DFT results

crystal; symmetry; system; method; remark; result; expt.
orthorhombic Mg₂ZnSe₂S; Cmc2₁; -; strained cells' stresses (r2SCAN+rVV10); -; longitudinal modulus, as AMSET was given it 87 GPa; -
HgC4N2H4Cl2; C2/m; electrons; HSE06 with spin–orbit coupling; -; "highest power factor over relaxation time (300 K) 5.1 ×10¹⁰ W/(m K² s); highest power factor over relaxation time (600 K) 10 ×10¹⁰ W/(m K² s); highest power factor over relaxation time (900 K) 13 ×10¹⁰ W/(m K² s)"; -
monoclinic Ba₄FeCoO₆; C2/m; -; HISS; doubtful; mean electron mass 0.50 electron masses; -
cubic TiOs₂Pb; Fm3̄m; -; HISS; -; lowest optical phonon at the zone centre (negative if imaginary) 175.8 cm⁻¹; -
SrRuNiSi2; I-4m2; -; AM05; -; density of states within about 0.2 eV of the Fermi level 0.396 states/eV per atom; -
orthorhombic La₂AuGaSe₅; Cmc2₁; -; r2SCAN+rVV10; -; "energy above hull 92 meV/atom; cohesive energy 4.64 eV/atom; density 6.90 g/cm³; formation energy with spin-orbit coupling -1.438 eV/atom"; -
KRbTl2O2; Cm; -; r2SCAN meta-GGA; -; "lattice constant a 13.36 Å; lattice constant b 3.657 Å; lattice constant c 6.337 Å; density 6.330 g/cm³; mean distance to the nearest neighbour 2.470 Å; β of the conventional cell 106.7 °"; -
Au(O2)F; C2221; -; r2SCAN+rVV10; -; "elastic constant (C44) 28.3 GPa; elastic constant (C55) 24.7 GPa; elastic constant (C66) 6.8 GPa"; -
tetragonal Cs₃SiF₇; P4/mbm; -; HSE06 hybrid DFT; -; "electronic permittivity 2.13; refractive index 1.46; birefringence 0.005; reflectance below the gap 0.035; electronic polarisability 13.7 Å³ per formula unit"; -
h-BN; P63/mmc; -; r2SCAN+rVV10 and r2SCAN; -; "electron Frohlich coupling 0.417; electron polaron binding 75 meV; electron polaron mass 0.62 m_e; mean longitudinal polar phonon 180 meV"; -
Ba2SnSbTe5; Cmc21; -; r2SCAN+rVV10; -; calculated band gap with spin-orbit coupling 0.00 eV; -
Pd2Rh2Cu; Cmcm; on the lattice of Ni2Pd2Cu; r2SCAN meta-GGA; -; calculated band gap 0.0 eV; -
orthorhombic La₂USe₅; Pnma; -; r2SCAN+rVV10; -; "electron density of states mass 1.7 m_e; effective density of conduction states at 300 K 5.4e+19 per cm³; distance to the next conduction band of its spin 0.23 eV; hole mass 2.1 m_e; hole density of states mass 3.0 m_e; effective density of valence states at 300 K 1.3e+20 per cm³"; -
ScTiPd4; Cmcm; -; r2SCAN meta-GGA; -; "states at the Fermi level per eV per atom of its element (Sc 3d) 0.59; states at the Fermi level per eV per atom of its element (Ti 3d) 1.25; states at the Fermi level per eV per atom of its element (Pd 4d) 0.16"; -
cubic Cu₃PS₄; P4̄3m; -; r2SCAN meta-GGA; -; "wavelength (dip in reflectance) 680 nm; reflectance (dip in reflectance) 26 %"; -
trigonal PbMgHgF₆; P3̄1c; -; r2SCAN shifted to the HSE06 gap; -; "refractive index at long wavelengths 1.64; electronic permittivity 2.70; refractive index at 589 nm 1.67; birefringence at long wavelengths 0.026; birefringence at 589 nm 0.026; Abbe number 33"; -
orthorhombic Ba₂TaMoN₅; Cmc2₁; at 300 K; r2SCAN meta-GGA; -; "lattice thermal conductivity 3.1 W/(m K); isotopically pure lattice thermal conductivity 3.1 W/(m K); lattice thermal conductivity in 100 nm grains 2.4 W/(m K); lattice thermal diffusivity 1.6 mm²/s; isochoric heat capacity 1.93 MJ/(m³ K); heat capacity weighted anharmonic linewidth percent of frequency 2.5"; -
MgPdZn; Amm2; -; HISS; -; density of states within about 0.2 eV of the Fermi level 0.204 states/eV per atom; -
tetragonal CaLaY₂; P4mm; -; r2SCAN meta-GGA; -; energy of formation 0.1 eV per atom; -
alpha-Al₂O₃; -; Ca_Al-Y_Al associate; HSE06 hybrid DFT; -; "binding energy (positive if they attract) (Ca_Al(+1) + Y_Al(+1) → Ca_Al–Y_Al(+2)) 0.06 eV; binding energy (positive if they attract) (Ca_Al(+1) + Y_Al(0) → Ca_Al–Y_Al(+1)) 0.15 eV; binding energy (positive if they attract) (Ca_Al(0) + Y_Al(0) → Ca_Al–Y_Al(0)) 0.26 eV; binding energy (positive if they attract) (Ca_Al(-1) + Y_Al(0) → Ca_Al–Y_Al(-1)) 0.07 eV"; -
cubic LiF; Fm3̄m; -; RPBE; -; "longitudinal speed of sound 6.77 km/s; transverse speed of sound 4.01 km/s; Debye temperature 625 K"; longitudinal speed of sound = 7.323 km/s (isotropic speed), transverse speed of sound = 4.31 km/s, Debye temperature = 734 K (from elastic constants, limit T to 0 K)
NbReS2Te2; Imm2; neutral Te vacancy (next to 2 Nb and 1 Re), 36-atom cell, from the pure elements; SCAN+rVV10; doubtful: it includes the strain energy of another functional's geometry; defect formation energy 1.9 eV; -
orthorhombic W₄MnSi₂; Cmmm; -; r2SCAN meta-GGA; -; volume 14 Å³ per atom; -
NiSbO4; Cmmm; -; r2SCAN meta-GGA; -; net moment 0.2 μB per atom; -